Simulation summary

Crystal  Space group  Theory  Remark  Result  experimental value
Cu3Ge5K2O14  P-1  r²SCAN+U  -  energy above hull 16 meV/atom; density 4.37 g/cm³  -
Br2CuFK  P21/m  r²SCAN+U+rVV10  -  energy above hull 47 meV/atom; density 4.10 g/cm³  -
RbK3S2  Pmc21  r²SCAN+rVV10  -  energy above hull 6 meV/atom; cohesive energy 2.89 eV/atom; density 2.40 g/cm³  -
CsMoRbS2Se  C2/m  r²SCAN+rVV10  -  energy above hull 31 meV/atom; cohesive energy 3.87 eV/atom; density 3.83 g/cm³  -
CsAuS2  P4/mbm  r²SCAN+rVV10  -  energy above hull 0.0 meV/atom; cohesive energy 3.40 eV/atom; density 5.75 g/cm³; formation energy with spin-orbit coupling -0.726 eV/atom  -
C13H12N4O  P-1  r²SCAN+rVV10  -  energy above hull 264 meV/atom; cohesive energy 5.03 eV/atom; density 1.43 g/cm³  -
Cl4CsLa  Pnma  r²SCAN+rVV10  -  energy above hull 7 meV/atom; cohesive energy 4.42 eV/atom; density 3.95 g/cm³  -
Ag2Cl6Mo  P-1  r²SCAN+U+rVV10  -  energy above hull 31 meV/atom; density 4.21 g/cm³  -
Br6KTlZr  P-31c  r²SCAN+rVV10  -  energy above hull 59 meV/atom; cohesive energy 3.55 eV/atom; density 4.16 g/cm³; formation energy with spin-orbit coupling -1.514 eV/atom  -
Cl3CuH2O2Pb2  I41/acd  r²SCAN+rVV10  -  energy above hull 13 meV/atom; cohesive energy 3.66 eV/atom; density 5.78 g/cm³; formation energy with spin-orbit coupling -1.137 eV/atom  -
C19H14O4  P-1  r²SCAN+rVV10  -  energy above hull 253 meV/atom; cohesive energy 5.30 eV/atom; density 1.49 g/cm³  -
As2BaCaZn  Cmc21  r²SCAN+rVV10  -  energy above hull 0.0 meV/atom; cohesive energy 3.65 eV/atom; density 4.96 g/cm³  -
C5H5NO3SZn  P21/c  r²SCAN+rVV10  -  energy above hull 263 meV/atom; cohesive energy 4.73 eV/atom; density 2.22 g/cm³  -
CsGe2LaO6  C2/c  r²SCAN  -  energy above hull 45 meV/atom; cohesive energy 5.30 eV/atom; density 5.12 g/cm³  -
CaZnFe(AsO4)2(O2)  P-1  r²SCAN+U  -  energy above hull 88 meV/atom; density 4.25 g/cm³  -
AgBr5Mn  P1  r²SCAN+U+rVV10  -  energy above hull 117 meV/atom; density 4.56 g/cm³  -
BaW2O6  C2/m  r²SCAN+U  Two compounds that might be among its lowest competing phases, W8O21 (from the Materials Project, space group Pbam, with 116 atoms in its primitive cell) and W25O73 (from the Materials Project, space group P2/c, with 196 atoms in its primitive cell), went uncalculated, so the energy above the hull may be too low  energy above hull 68 meV/atom  -
NaO4RbS  P21/m  r²SCAN  -  energy above hull 13 meV/atom; cohesive energy 4.30 eV/atom; density 3.24 g/cm³  -
CuGe2P3  Cc  r²SCAN  -  energy above hull 0.0 meV/atom; cohesive energy 3.78 eV/atom; density 4.37 g/cm³  CuGe2P3 (phase not stated): density 4.318 g/cm³
RbLiSeO3·2H2O  P1  r²SCAN  -  energy above hull 0.0 meV/atom; cohesive energy 3.71 eV/atom; density 2.82 g/cm³  -
MgCrF5  P212121  r²SCAN+U  -  energy above hull 43 meV/atom; density 3.58 g/cm³  -
Hg2I8Tc  C2/m  r²SCAN+rVV10  -  energy above hull 47 meV/atom; cohesive energy 2.03 eV/atom; density 5.93 g/cm³; formation energy with spin-orbit coupling -0.227 eV/atom  -
Na2ZrSn3Se6  C2/m  r²SCAN+rVV10  -  energy above hull 48 meV/atom; cohesive energy 3.87 eV/atom; density 5.23 g/cm³; formation energy with spin-orbit coupling -0.956 eV/atom  -
In2Li3O6Sc  C2/m  r²SCAN  -  energy above hull 49 meV/atom; cohesive energy 4.88 eV/atom; density 5.09 g/cm³  -
CsH4LiN2O6S2  P-1  r²SCAN  -  energy above hull 73 meV/atom; cohesive energy 4.00 eV/atom; density 2.71 g/cm³  -
CaFeF5  P21/c  r²SCAN+U  -  energy above hull 15 meV/atom; density 3.19 g/cm³  density 3.22 g/cm³
O12P2STi2  Cc  r²SCAN  -  energy above hull 0.0 meV/atom; cohesive energy 5.65 eV/atom; density 2.77 g/cm³  -
NpCl3 (neptunium trichloride)  P63/m  r²SCAN+rVV10  -  energy above hull 0.0 meV/atom; cohesive energy 4.75 eV/atom; density 5.65 g/cm³; formation energy with spin-orbit coupling -2.469 eV/atom  density 5.58 g/cm³, formation enthalpy -904 kJ/mol (hexagonal, 298 K)
FK3O4Te  P-43m  r²SCAN  -  energy above hull 49 meV/atom; cohesive energy 3.71 eV/atom; density 3.00 g/cm³; formation energy with spin-orbit coupling -1.807 eV/atom  -
C10H19N2O4P  P21  r²SCAN+rVV10  -  energy above hull 173 meV/atom; cohesive energy 4.46 eV/atom; density 1.38 g/cm³  -
K2O4SrTi  Pmn21  r²SCAN  -  energy above hull 60 meV/atom; cohesive energy 5.12 eV/atom; density 2.97 g/cm³  -
CoGeNiO4  P4122  r²SCAN+U  -  energy above hull 0.0 meV/atom; density 5.86 g/cm³  -